Simulation summary

compound, symmetry, functional, result, observed
monoclinic cesium sodium neptunium selenide Cs2Na2NpSe4, C2/m, hybrid DFT (HSE06), calculated least direct gap 2.26 eV, -
monoclinic Ba2O7Si2Zn, C2/c, DFT (r2SCAN), calculated least direct gap 4.91 eV, -
monoclinic silver magnesium gallium selenide AgMgGaSe3, Cm, HSEsol, calculated least direct gap 1.26 eV; calculated band gap with spin-orbit coupling 1.20 eV; density 4.90 g/cm³; energy above competing phases 36 meV/atom, -
monoclinic sodium magnesium iridium hydride NaMgIrH4, P2_1/m, hybrid DFT (HSE06), calculated least direct gap 2.60 eV; calculated band gap with spin-orbit coupling 1.65 eV; calculated least direct gap with spin-orbit coupling 2.47 eV, -
monoclinic strontium monoaluminate (SrAl2O4), P2_1, r²SCAN0, calculated least direct gap 7.21 eV; density 3.61 g/cm³; energy above competing phases -6 meV/atom, band gap = 6.5 eV
orthorhombic cesium zinc rhodium fluoride CsZnRhF6, Imma, hybrid DFT (HSE06), calculated least direct gap 3.57 eV; calculated band gap with spin-orbit coupling 3.50 eV, -
PbAs2O4, P21/c, hybrid DFT (HSE06), calculated least direct gap 3.97 eV, -
orthorhombic lanthanum yttrium cobalt oxide LaYCo2O6, Pmc2_1, r²SCAN+U, calculated least direct gap 1.77 eV, -
monoclinic AsLaO3, P2_1/m, hybrid DFT (HSE06), calculated least direct gap 3.96 eV, -
tetragonal AgCuGaInTe4, I-4, r²SCAN+rVV10, calculated least direct gap 0.58 eV; calculated band gap with spin-orbit coupling 0.40 eV, -
rock salt silver monobromide, Fm-3m, hybrid DFT (HSE06), calculated least direct gap 3.77 eV; calculated band gap with spin-orbit coupling 1.95 eV, "band gap = 2.6 eV (NaCl structure, 298 K); AgBr (phase not stated): smallest direct gap = 4.44 eV (4.2 K, exciton peak plus binding energy, optical absorption)"
orthorhombic potassium silver zinc bromide K2AgZnBr5, Cmc2_1, hybrid DFT (HSE06), calculated least direct gap 3.39 eV; calculated band gap with spin-orbit coupling 3.37 eV, -